Calculated properties

We ran r2SCAN+rVV10 on GaV4Te4Se4 (F-43m) and found that its elongation of the Wulff shape is 1, its flatness of the crystal's equilibrium form is 1, its weighted surface energy of the Wulff shape is 0.41 J m⁻² and its E_form (5 nm NP) is -0.647 eV atom⁻¹.

When S5Th2 (No. 60) is calculated with r2SCAN meta-GGA, the hole polaron coupling constant (Froehlich alpha) is 1.24, the binding energy of the hole polaron is 40 meV, the polaronic hole mass is 0.78 mₑ and the effective LO phonon energy ħω_LO is 32 meV.

When Imm2 Cu2GeTe3(010) on F-43m GaSb(110) is calculated with r2SCAN+rVV10 (remark: this method failed a lab check: work of separation), the separation work is 1.02 J m⁻².

We ran r2SCAN+rVV10 on C22H26F6N6O8PtS2 (P-1) and found that its distance to the convex hull is 309 meV per atom, its E_coh is 4.67 eV atom⁻¹, its density is 2.07 g/cm³ and its formation energy per atom including spin-orbit coupling is -0.450 eV atom⁻¹.

When cubic NbC(100) on a hexagonal Ru(0001) substrate is calculated with r2SCAN+rVV10, the separation work is 3.68 J m⁻², the minimum atom–atom distance between film and substrate is 2.16 Å and the contact potential V_c is -1.40 eV.

We ran r2SCAN meta-GGA on LiPd2Sn (Fm-3m) and found that its atomic volume is 15.6 Å³ per atom. In experiments on it, the volume is 15.36 Å³/atom (diffraction).

When NaAg2Br3 (I4/mmm) is calculated with r2SCAN+rVV10, the distance to the convex hull is 7 meV per atom, the E_coh is 2.87 eV atom⁻¹ and the density is 5.49 g/cm³.

We ran r2SCAN meta-GGA on AgPbS3Y (No. 12) and found that its calculated electronic band gap is 1.43 eV.

When potassium lead chloride (No. 14) is calculated with HSEsol (remark: it relaxed far from the starting structure), the elastic tensor component C33 is 39.8 GPa, the elastic tensor component C44 is 12.7 GPa and the elastic tensor component C66 is 14.9 GPa.

We ran r2SCAN meta-GGA on AlPdSi2Sr (No. 119) and found that its (ρλ)_c is 25.57 10⁻¹⁶ Ω m².

We ran r2SCAN meta-GGA on aluminum diboride (No. 191) and found that its electrical resistivity of a square nanowire 8 nm wide at 300 K (r2SCAN) is 12.4 uOhm cm.

We ran r2SCAN meta-GGA on AgAl5LaPt (No. 44) and found that its ħω_p is 4.49 eV, its root-mean-square Fermi velocity is 7.06 ×10⁵ m/s, its λ × ρ_0 is 17.9 ×10⁻¹⁶ Ω m², its minimum plasma energy ħω_p is 4.02 eV, its maximum plasma frequency is 4.85 eV and its resistivity × MFP along the best axis is 15.4 ×10⁻¹⁶ Ω m².